r2SCAN+rVV10 predicts that C6H14CuO8 [P21/c] has a volume of 8 Å³ per atom. In experiments on C6H14CuO8 (P21/c), the volume is 8.71 Å³/atom (292 K, diffraction).
r2SCAN+U gives Nd4Ni3O8 [I4/mmm] a volume of 13 Å³ per atom. In experiments on it, the volume is 12.92 Å³/atom (diffraction).
r2SCAN+U gives Na2CoCl6 [P2_1/c] a volume of 22 Å³ per atom.
r²SCAN predicts that FeAsO [P21/c] has a volume of 13 Å³ per atom.
HSE06 predicts that CaPtCuSi2 [I-4m2] has a volume of 17 Å³ per atom.
r²SCAN predicts that Ta3Be2B4 [C2/m] has a volume of 10 Å³ per atom.
r²SCAN gives YSc3Ru2 [P4/mmm] a volume of 20 Å³ per atom.
r2SCAN+rVV10 predicts that CrTeSe4 [C2/m] has a volume of 24 Å³ per atom.
r2SCAN+U gives K2Co(NO2)2Cl2 [P-1] a volume of 19 Å³ per atom.
rigid-ion Morse (force field) gives SrCu2O2 [I4_1/amd] (-1% biaxial strain in the (001) plane) (remark: doubtful: it relaxed to a cell whose proportions differ from the given one's by over 8%) a volume of 13 Å³ per atom.
r2SCAN+rVV10 predicts that CdZnTeSe [R3m] has a volume of 28 Å³ per atom.
HSE06 gives Li3TaSSe3 [R3m] a volume of 30 Å³ per atom.
rev-vdW-DF2 gives PbBi2Te2Se2 [P2/m] (+3% uniaxial strain along [100]) a volume of 32 Å³ per atom.
MS2 gives L12 ScAl3 a volume of 17 Å³ per atom.
GGA-PBEsol gives Ca2CdTe3 [Immm] a volume of 30 Å³ per atom.
r2SCAN+rVV10 gives RuIrSe4 [P21/c] a volume of 18 Å³ per atom.
AM05+U gives MgZn2CdTe4 [Pm] a volume of 31 Å³ per atom.
HSE06 predicts that NaAg4Cl5 [I4/mmm] (+1.5% uniaxial strain along [001]) has a volume of 22 Å³ per atom.
r²SCAN predicts that MnNi4Zn [P-1] has a volume of 11 Å³ per atom.
r2SCAN+U+rVV10 gives MnFe6In4AlO18 [P1] a volume of 11 Å³ per atom.
r²SCAN gives Pd3In2 [P6_3/mmc] a volume of 19 Å³ per atom.
r²SCAN gives Ba2NiPt6Si [R-3m] a volume of 21 Å³ per atom.
r2SCAN+rVV10 gives Hf3TiS6Se2 [C2/m] a volume of 22 Å³ per atom.
revTPSS predicts that KB3O5 [P2_1/c] has a volume of 12 Å³ per atom.